Simulation summary

Formula	Symmetry	Case	experiment	Functional	Volume per atom [A^3/atom]
AgPSe	Pnma, #62	+0.8% biaxial strain parallel to (001)	-	MACE-MPA-0 (machine-learned potential)	23.3
Sr2BiBr	R-3m	-	-	r2SCAN+rVV10	37.0
Ba₂La₂NbAs₅	P2₁/m, #11	-	-	r2SCAN	31.4
CuAg₃O₄	Fmmm, #69	-	-	SevenNet-0 (machine-learned potential)	14.2
IrPt	Pmma	-	-	r2SCAN-L	15.2
PmErIn₂Te₄	P2/m, #10	-	-	r2SCAN+rVV10	33.5
YLF (YLF)	-	-	volume 11.93 Å³/atom (diffraction)	vdW-DF-cx	12.1
RhNi3Cu4	I4/mmm	at 15 GPa	-	PBEsol	10.6
K2Ta3Cl9	C2/m	-	volume 25.31 Å³/atom (293 K, diffraction)	r2SCAN	26.0
Ga2Se2S	I41md	-	-	r2SCAN+rVV10	27.0
ScHf3N2	P-3m1	-	-	r2SCAN	15.6
Ti₃WN₄	Pm3̄m, #221	-	-	r2SCAN	9.6
Cu₈Hg₃RhSi₄Te₈Se₈	C2, #5	-	-	r2SCAN+rVV10	24.3
Cu₃Ag₇	Cm, #8	-	-	r2SCAN	15.6
BaFe₂H₆	P6/mmm, #191	-	-	r2SCAN	10.3
MgZn4O5	P3m1	-	-	r2SCAN	11.8